Simulation summary

mercury dihydride (HgH₂) in P4₂/mnm, No. 136 by HSEsol → calculated smallest direct gap 3.543 eV
MgO in Fm-3m, (001) surface, 4.2 Å film by HSE → calculated smallest direct gap 4.682 eV; vs observed: bulk MgO (rock-salt, Fm-3m): band gap = 8.0 eV (approximate value)
tetragonal zirconia, +3% uniaxial strain along [110], other dimensions held by GW (G₀W₀@LDA) → calculated smallest direct gap 5.549 eV; vs observed: ZrO2 (tetragonal, P42/nmc): smallest direct gap = 5.87 eV (film, nanostructure, 5 nm layers in Al2O3 nanolaminate, Al2O3 absorption subtracted, optical transmission and reflection)
2H-silicon carbide, -1.6% biaxial strain in the (11-20) plane by PBE+D4 → calculated smallest direct gap 3.849 eV; vs observed: unstrained SiC (cubic, F-43m): smallest direct gap = 6.0 eV (300 K)
ordered Ga₀.₅Al₀.₅Sb in P3m1, No. 156 by PW91 → calculated smallest direct gap 0.168 eV
InScY₂N₄ in P4mm, No. 99 by HSEsol → calculated smallest direct gap 1.391 eV
magnesium chloride (MgCl₂), isolated sheet, two layers, turned 180°, Cl over Cl by DFT-LDA → calculated smallest direct gap 5.598 eV
rock-salt scandium nitride in Fm-3m, No. 225, at 4 GPa by r²SCAN → calculated smallest direct gap 1.258 eV; vs observed: ScN (rock-salt, Fm-3m) at ambient pressure: smallest direct gap = 2.1 eV
hexagonal diamond silicon in P6₃/mmc, No. 194, at 8 GPa by GW (G₀W₀@PBE) → calculated smallest direct gap 1.852 eV; vs observed: Si (Fd-3m) at ambient pressure: smallest direct gap = 3.4 eV (300 K)
HgZnTe2 in P3m1 by r²SCANh → calculated smallest direct gap 0.973 eV
wurtzite magnesium selenide in P6₃mc, No. 186, at 3 GPa by HSE06@PBE → calculated smallest direct gap 3.812 eV; vs observed: MgSe (zincblende, F-43m) at ambient pressure: band gap = 4.0 eV
GeZrO3 in Pm-3m by r²SCAN → calculated smallest direct gap 2.108 eV
NbTaLi₂O₆ in I4mm, No. 107, +0.75% biaxial strain in the (001) plane by GGA-PBE → calculated smallest direct gap 1.871 eV
Ga₂In₃BN₆ in P3m1, No. 156, at 5 GPa by HSE06@PBE → calculated smallest direct gap 1.249 eV
21R-zinc sulfide in R3m, No. 160, started as R3m (form 1) by GGA-PBEsol → calculated smallest direct gap 2.125 eV; vs observed: ZnS (zincblende, F-43m): band gap = 3.7 eV (300 K)
ordered Sn₀.₂₅Si₀.₇₅ in P3m1, No. 156, +1% biaxial strain in the (0001) plane by HSE → calculated smallest direct gap 0.616 eV
diamond-cubic germanium by LAK → calculated smallest direct gap 0.183 eV
Al₂BiLuO₆ in P4/mmm, No. 123 by GGA-PBE → calculated smallest direct gap 2.994 eV
CaSe in P63/mmc by HSE06@PBE → calculated smallest direct gap 3.406 eV; vs observed: CaSe (Fm-3m): smallest direct gap = 4.9 eV
BAlAsSb(11-20) surface in R3m, No. 160, 7.8 Å film by r²SCAN → calculated smallest direct gap 1.083 eV
hexagonal lanthanum chloride(10-10) surface, 13.2 Å film by HSE → calculated smallest direct gap 5.739 eV; vs observed: bulk LaCl3 (P63/m): optical gap = 6.53 eV (10 K, luminescence excitation spectrum)
chalcopyrite NaPN₂ in I-42d, No. 122, +3% biaxial strain in the (001) plane by GLLB-SC → calculated smallest direct gap 7.574 eV
ordered InSe₀.₅S₀.₅, isolated sheet, two layers, parallel, Se over S by PBE+D3(BJ) → calculated smallest direct gap 1.379 eV
Al₂GaBN₄ in I-42m, No. 121, -0.8% biaxial strain in the (100) plane by GGA-PBEsol → calculated smallest direct gap 2.912 eV
AlB₂P₂As in I-4m2, No. 119, +1.5% uniaxial strain along [001], other dimensions held by WC → calculated smallest direct gap 0.649 eV
O3-sodium cobalt oxide in R-3m, No. 166 by vdW-DF-cx → calculated smallest direct gap 0.808 eV
carbon (C) in Fd-3m, No. 227 by GGA-PBEsol → calculated smallest direct gap 5.562 eV; vs observed: smallest direct gap = 7.4 eV (diamond, single crystal, 300 K, type IIa, optical)
CaF2 in Fm-3m, -3% biaxial strain in the (001) plane, other dimensions held by HSE → calculated smallest direct gap 10.07 eV; vs observed: unstrained CaF2 (Fm-3m): smallest direct gap = 12.1 eV (far-UV reflectance)
Al₂InP₂As in I-4m2, No. 119 by GW (G₀W₀@PBE) → calculated smallest direct gap 2.472 eV
LiSiNO(100) surface in Pca2₁, No. 29, 10.4 Å film by rev-vdW-DF2 → calculated smallest direct gap 3.647 eV
magnesium silicide (Mg₂Si) in Fm-3m, No. 225, +1% biaxial strain in the (110) plane by GGA-PBEsol (remark: doubtful: the gap is so narrow that the bands may be crossed or inverted) → calculated smallest direct gap 1.730 eV; vs observed: unstrained Mg2Si (fluorite, Fm-3m): smallest direct gap = 2.1 eV (Γ15 to Γ1 transition, from optical spectra)
zinc-blende indium phosphide, at 6 GPa by GW (G₀W₀@PBE) → calculated smallest direct gap 1.758 eV; vs observed: InP (zincblende, F-43m) at ambient pressure: band gap = 1.42 eV